DFT results

[HSE] BaYAgSe3 (space group Cmcm): calculated band gap = 2.07 eV
[TASK] tetragonal AgInSiSe₄ (space group #82): calculated band gap = 2.38 eV
[HSE06+D3] rhombohedral Sn₂O₃H₂ (space group #148) (remark: doubtful: two programs disagree under rev-vdW-DF2): calculated band gap = 3.90 eV
[TPSS] monoclinic SnSO₃ (space group #11): calculated band gap = 2.88 eV
[G0W0 with spin-orbit coupling] hexagonal SrTa₄O₁₁ (space group #182): calculated band gap = 5.25 eV
[LDA] K2NaLiPbO4 (space group Cm): calculated band gap = 1.02 eV
[HSE] Ba4Co3NbO12 (space group P1): calculated band gap = 2.51 eV
[HSE] tetragonal niobium tetratelluride (space group #124), +0.75% strain applied along the [001] axis: calculated band gap = 0.00 eV; vs experiment: unstrained NbTe4 (P4/mcc): band gap 0 eV (metallic, no gap)
[HSE] defect stannite zinc indium selenide: calculated band gap = 1.81 eV; vs experiment: ZnIn2Se4 (I-42m): band gap 1.82 eV (film, 293 K, optical absorption)
[r²SCAN] BaCaCu (space group I4mm): calculated band gap = 0.00 eV
[r2SCAN+U] monoclinic manganese tungsten oxide (space group #13): calculated band gap = 2.58 eV
[HSE] monoclinic Na₂VF₅ (space group #14): calculated band gap = 3.75 eV
[M06-SX] tetragonal ZrZn₂Sb (space group #119): calculated band gap = 0.00 eV
[HSE] KCaCl3 (space group Cmcm): calculated band gap = 6.87 eV
[r2SCAN+rVV10] triclinic C₁₀H₁₀Cl₂HgN₆O₂ (space group #2): calculated band gap = 2.52 eV
[r2SCAN+rVV10] La3Pt3Bi4 (space group I-43d): calculated band gap = 0.00 eV
[HSE] monoclinic K₂Mn₂CrO₆ (space group #5): calculated band gap = 2.52 eV
[evGW0@r2SCAN] orthorhombic C₂Cl₄N₃P (space group #63), under 0.5 GPa pressure: calculated band gap = 6.57 eV
[HSE] monoclinic CsTlI₄ (space group #14): calculated band gap = 1.98 eV
[HSE] rhombohedral RbBa₂TlI₆ (space group #146): calculated band gap = 4.79 eV
[HSE] half-Heusler NbRuSb (space group #216), -3.6% equibiaxial strain in (001): calculated band gap = 0.83 eV
[HSE] monoclinic Te₂S (space group #5): calculated band gap = 1.37 eV
[r2SCAN+SOC] monoclinic Ag₇Au₂ (space group #12): calculated band gap = 0.00 eV
[GW (G0W0 from PBEsol)] rhombohedral YIn₅AlN₇ (space group #160): calculated band gap = 1.19 eV
[r²SCAN] monoclinic Mg₄MnS₅ (space group #12): calculated band gap = 2.59 eV
[DSH] cubic magnesium telluride (space group #216), (001) biaxial strain, ε∥ = +1.6%, ε⊥ = 0: calculated band gap = 3.55 eV; vs experiment: unstrained MgTe (F-43m): band gap 3.67 eV (2 K)
[HSE] Cs5SnAs2P (space group P21/c): calculated band gap = 1.27 eV
[HSE] triclinic Se₂F (space group #1): calculated band gap = 1.85 eV
[HSE] monoclinic CuGeTeO₆ (space group #5): calculated band gap = 3.63 eV
[HSE] hexagonal Hf₂ZnN (space group #194): calculated band gap = 0.00 eV
[HSE] monoclinic Ag₂Au₂Ge (space group #12): calculated band gap = 0.00 eV
[HSEsol] rhombohedral Pb₃BiO₆ (space group #148): calculated band gap = 0.00 eV